Computed values

According to PET-OMAD-S (machine-learned potential), AlB2-type lutetium diboride in #191 has a volume of 10.9 Å³ per atom. Measurements on it find a volume of 11.26 Å³/atom (diffraction).
According to r²SCAN, YTiNbO6 in P212121 has a volume of 11.7 Å³ per atom.
According to r²SCAN, Tl in P63/mmc (at 1 GPa) has a volume of 29.4 Å³ per atom. Experimentally, Tl (P63/mmc) at ambient pressure has a volume of 28.04 Å³/atom (5 K, diffraction).
At the PBE+D3(BJ) level, 2H-tin disulfide in #164 (-0.75% biaxial strain in the (0001) plane) (remark: doubtful: the cell may not be fully relaxed) shows a volume of 22.3 Å³ per atom.
According to r²SCAN, MgNi2Ga in Fm-3m has a volume of 12.5 Å³ per atom.
At the r²SCAN level, rubidium calcium carbonate fluoride (RbCa(CO₃)F) in #187 shows a volume of 15.0 Å³ per atom. When RbCa(CO3)F (P-62m) is measured, the volume is 15.51 Å³/atom (293 K, diffraction).
At the HSE level, LiInSe2 in Pna21 shows a volume of 26.5 Å³ per atom.
According to r²SCAN, CsCl-type LiHg in Pm-3m has a volume of 17.9 Å³ per atom. Experimentally, it has a volume of 17.76 Å³/atom (diffraction).
At the r²SCAN+U level, Na₂CrMoO₄ in #10 shows a volume of 11.0 Å³ per atom.
According to r²SCAN, Y3FeO6 in Amm2 has a volume of 12.9 Å³ per atom.
At the r²SCAN+rVV10 level, water (H₂O) in #72 shows a volume of 7.6 Å³ per atom. When H2O (R-3) is measured, the volume is 8.32 Å³/atom (diffraction).
According to r²SCAN, L1₁-ordered PtCu (at 5 GPa) has a volume of 13.3 Å³ per atom.
According to SevenNet-l3i5 (machine-learned potential), fluorite-type purple plague (-1% biaxial strain in the (001) plane) has a volume of 18.5 Å³ per atom. When unstrained AuAl2 (Fm-3m) is measured, the volume is 18.00 Å³/atom (diffraction).
At the GGA-PBE level, gray tin (tin) (-0.5% biaxial strain in the (001) plane) shows a volume of 36.6 Å³ per atom. Experimentally, unstrained Sn (Fd-3m) has a volume of 34.19 Å³/atom (diffraction).
At the PET-OMat-S (machine-learned potential) level, ScInAlN3 in P3m1 (+2% uniaxial strain along [0001]) shows a volume of 11.1 Å³ per atom.
According to r²SCAN+U, Rb₂KCrO₄ in #12 has a volume of 18.9 Å³ per atom.
At the GGA-PBE level, FeTeI₇ in #160 shows a volume of 52.8 Å³ per atom.
At the GGA-PBE level, L12 AgAu₃ in #221 shows a volume of 18.1 Å³ per atom.
At the r²SCAN level, Ni₇Ga₅ in #71 shows a volume of 11.7 Å³ per atom.
At the r²SCAN+rVV10 level, AgSbTe2 in Fd-3m shows a volume of 27.8 Å³ per atom. When AgSbTe2 (P4/mmm) is measured, the volume is 27.91 Å³/atom (293 K, diffraction).
At the optB88-vdW level, epsilon-ZrH2 in I4/mmm (-3.6% uniaxial strain along [100]) shows a volume of 9.2 Å³ per atom. Experimentally, unstrained ZrH2 (I4/mmm) has a volume of 9.13 Å³/atom (diffraction).
According to r²SCAN, KNaTa₂O₅F₂ in #46 has a volume of 13.6 Å³ per atom.
According to r²SCAN, LiTaNi₄ in #216 (no spin) has a volume of 11.9 Å³ per atom.
According to r²SCAN, Rb₂K₄O₃ in #63 has a volume of 22.9 Å³ per atom.